Computed values

formula, symmetry, case, method, coefficient of linear expansion at 300 K averaged over the three principal axes [ppm/°C], thermodynamic Grüneisen parameter γth at 300 K, Cp at 300 K [J/(mol K)], entropy at 298.15 K [J/(mol K)], observed
antifluorite Li2Se, Fm-3m, -, DFT (PBEsol), 23.23, 1.201, 66.75, 75.03, "heat capacity = 71.47 J/(mol K) (298.15 K), standard entropy = 71.2 J/(mol K) (298 K)"
CsCl-type CsI, Pm-3m, -, DFT (PBEsol), 50.85, 2.175, 54.58, 123.00, "linear thermal expansion coefficient = 48 10⁻⁶/K (CsCl type, single crystal), Grüneisen parameter = 2.01 (CsCl type, 270 K, thermal expansion), heat capacity = 52.8 J/(mol K) (CsCl type), standard entropy = 123.1 J/(mol K) (298 K)"
B3 AlP, -, -, DFT (PBEsol), 2.950, 0.459, 41.30, 42.36, "linear thermal expansion coefficient = 4.5 10⁻⁶/K (zinc blende), heat capacity = 42 J/(mol K) (298 K), standard entropy = 11.3 cal/(mol K) (298 K)"
magnesite (MgCO3), -, -, PET-OMAD-S (machine-learned potential), 9.526, 1.135, 76.30, 65.25, "linear thermal expansion coefficient = 11 10⁻⁶/K (calcite type, mean, one-third of volume expansion), Grüneisen parameter = 1.35 (single crystal, 298 K, thermodynamic, with Hill average bulk modulus), heat capacity = 75.5 J/(mol K) (298.15 K, evaluated table of thermochemical data), standard entropy = 66 J/(mol K) (298 K)"
InTe-II, -, -, DFT (PBE), 24.76, 2.252, 52.46, 104.26, "InTe (I4/mcm): heat capacity = 50.68 J/(mol K) (298.15 K, adiabatic calorimetry), standard entropy = 105.7 J/(mol K) (298 K)"
zinc-blende BN, -, -, PET-OMAD-S (machine-learned potential), 1.788, 0.808, 17.088, 7.302, "linear thermal expansion coefficient = 4.9 10⁻⁶/K (cubic (cBN), 298 to 1273 K), heat capacity = 16 J/(mol K) (zincblende); BN (phase not stated): standard entropy = 14.81 J/(mol K) (298.15 K)"
Cd4TeS3, P-43m, -, DFT (PBEsol), 4.346, 0.498, 188.56, 314.80, -
B2 AlCo, Pm-3m, -, PET-OMAD-S (machine-learned potential), 9.574, 1.633, 43.46, 41.64, "standard entropy = 54.4 J/(mol K) (cubic, 298 K)"
rock-salt MgTe, -, -, DFT (PBE), 21.48, 1.995, 50.04, 82.02, MgTe (phase not stated): standard entropy = 74.5 J/(mol K) (298 K)
zinc-blende ZnSe, F-43m, -, PET-OMAD-S (machine-learned potential), 6.999, 0.748, 47.54, 72.46, "linear thermal expansion coefficient = 7.6 10⁻⁶/K (zincblende), Grüneisen parameter = 0 (zincblende, low-temperature limit, from thermal expansion), heat capacity = 51.2 J/(mol K) (polycrystal, CVD), standard entropy = 68.1 J/(mol K) (α, 298.15 K, Knudsen effusion)"
Hf2CN, P4/mmm, -, PET-OMAD-S (machine-learned potential), 6.421, 1.754, 77.56, 83.32, -
TiNb3C4 (titanium niobium carbide), Pm-3m, -, DFT (PBEsol), 5.317, 1.768, 146.24, 124.48, -
Ca2SeS, P4/mmm, -, DFT-LDA, 13.40, 1.479, 94.92, 122.40, -
Mg5Al3 intermetallic, Amm2, -, DFT (PBEsol), 22.59, 1.744, 194.64, 241.60, -
Zn3HgS4 (zinc mercury sulfide), P-43m, -, DFT (PBEsol), 6.211, 0.752, 182.96, 262.08, -
zinc-blende GaP, F-43m, -, DFT (PBEsol), 4.889, 0.693, 43.74, 52.56, "linear thermal expansion coefficient = 5.3 10⁻⁶/K (zincblende, single crystal, 300 K, n-type, 1-8e16 cm-3), Grüneisen parameter = 0.76 (high-temperature value, thermal expansion), heat capacity = 44.11 J/(mol K) (298.15 K), standard entropy = 52.3 J/(mol K) (298 K)"
ZnCdSe2 (zinc cadmium selenide), Cm, -, PET-OMAD-S (machine-learned potential), 6.559, 0.692, 96.00, 160.96, -
CaMg3S4, Pm-3m, -, DFT (PBEsol), 16.47, 1.790, 186.96, 218.16, -
fcc Ir, -, -, PET-OMAD-S (machine-learned potential), 6.951, 2.847, 24.30, 34.30, "linear thermal expansion coefficient = 6.8 10⁻⁶/K (293 K), Grüneisen parameter = 2.4 (close-packed), heat capacity = 25 J/(mol K) (fcc, 298 K), standard entropy = 36.4 J/(mol K) (fcc, 298 K)"
LuRu, Pm-3m, -, DFT (PBEsol), 9.263, 1.686, 50.36, 80.36, -
B2 AlIr, -, P = 10 GPa, DFT (PBEsol), 6.284, 1.958, 44.50, 51.20, -
rock-salt NaF, Fm-3m, -, DFT (PBEsol), 32.20, 1.573, 47.32, 51.74, "linear thermal expansion coefficient = 36 10⁻⁶/K (NaCl type), Grüneisen parameter = 1.51 (NaCl structure, from thermal data), heat capacity = 46.8 J/(mol K) (298 K), standard entropy = 51.2 J/(mol K) (cubic, 298 K)"
alpha-MgH2, P4_2/mnm, -, DFT (PBEsol), 4.750, 0.363, 36.15, 31.83, "heat capacity = 35.4 J/(mol K) (single crystal, 298 K), standard entropy = 31.1 J/(mol K) (single crystal, 298 K)"
hexagonal TiB2, -, -, DFT (PBEsol), 4.628, 1.274, 43.65, 26.916, "linear thermal expansion coefficient = 7.5 10⁻⁶/K (approximate mean value), heat capacity = 10.57 cal/(mol K) (293 K), standard entropy = 28.49 J/(mol K) (AlB2 type, 298 K)"